Computed values

LiAuS in Cmcm was studied in r²SCAN, of the electrons alone, at long wavelengths, where its birefringence Δn equals 0.762 and its refractive index n equals 2.458.

Within r²SCAN, of the electrons alone, at long wavelengths, HgGaBSe4 in Pc is found to have a birefringence Δn of 0.223 and a refractive index n of 2.869.

Within r²SCAN, of the electrons alone, at long wavelengths, GaGeTe in R-3m is found to have a birefringence Δn of 0.452 and a refractive index n of 3.240.

Within r²SCAN, of the electrons alone, at long wavelengths, zinc-blende BeTe is found to have a birefringence Δn of 0.000 and a refractive index n of 2.627. As measured, BeTe (F-43m) has a refractive index of 2.65 (at 589 nm).

LiAl(BF4)F3 in R3 was studied in r²SCAN, of the electrons alone, at long wavelengths, where its birefringence Δn equals 0.011 and its refractive index n equals 1.304.

Within r²SCAN, of the electrons alone, at long wavelengths, cubic KSbF6 is found to have a birefringence Δn of 0.000 and a refractive index n of 1.395.

Ba2ZrSe4 in I4/mmm was studied in r²SCAN, of the electrons alone, at long wavelengths, where its birefringence Δn equals 0.222 and its refractive index n equals 2.766.

TlOCN in Ima2 was studied in r²SCAN, of the electrons alone, where its birefringence Δn equals 0.075 and its refractive index n equals 1.926.

Within r²SCAN, of the electrons alone, at long wavelengths, KSbS2 in C2/c is found to have a birefringence Δn of 0.708 and a refractive index n of 2.307.

Within r²SCAN, of the electrons alone, K2Zn(SeO3)2 in R-3m is found to have a birefringence Δn of 0.198 and a refractive index n of 1.763.

Within r²SCAN, of the electrons alone, at long wavelengths, ZrCl4 in C2/m is found to have a birefringence Δn of 0.251 and a refractive index n of 1.910.

MgHfF6 in R-3 was studied in r²SCAN, of the electrons alone, at long wavelengths, where its birefringence Δn equals 0.004 and its refractive index n equals 1.445.

Within r²SCAN, of the electrons alone, at long wavelengths, petedunnite (CaZnSi2O6) in C2/c is found to have a birefringence Δn of 0.039 and a refractive index n of 1.752. Experimentally, it has a refractive index of 1.72 (powder, at 589 nm, middle principal value, optical microscopy).

Within r²SCAN, of the electrons alone, PdGe2Se4 in P2/m is found to have a birefringence Δn of 0.649 and a refractive index n of 2.982.

AsTeI in C2/m was studied in r²SCAN, of the electrons alone, at long wavelengths, where its birefringence Δn equals 1.428 and its refractive index n equals 3.559.

Within r²SCAN, of the electrons alone, at long wavelengths, Hf3N4 in R-3m is found to have a birefringence Δn of 0.205 and a refractive index n of 2.968.